First-principles data

[r2SCAN] Ru2Si in P-62m (remark: without LO-TO splitting): ω_max(Γ) = 465 cm⁻¹
[PET-OMat-S (machine-learned potential)] SrZnP in C2/m, on the lattice of CaZnP (remark: without LO-TO splitting): ω_max(Γ) = 292 cm⁻¹
[r2SCAN] BaTeO₃ in P2₁/c (remark: without LO-TO splitting): ω_max(Γ) = 765 cm⁻¹; vs experiment: highest zone-centre phonon = 728 cm⁻¹ (powder, ATR infrared)
[HSE06] W₂V₃ in Fmmm, cell parameters taken from Ta₂V₃ (remark: without LO-TO splitting): ω_max(Γ) = 258 cm⁻¹
[HSE06] In₃Ga₂N₄As in R3m (remark: without LO-TO splitting): ω_max(Γ) = 671 cm⁻¹
[EAM (force field)] Ti₃AuAl₂ in P4/mmm (remark: without LO-TO splitting): ω_max(Γ) = 269 cm⁻¹
[HSE06] LaPdSn in P-6m2 (remark: without LO-TO splitting): ω_max(Γ) = 170 cm⁻¹
[r2SCAN] YAg₃Sc₂Se₆ in C2/m (remark: without LO-TO splitting): ω_max(Γ) = 233 cm⁻¹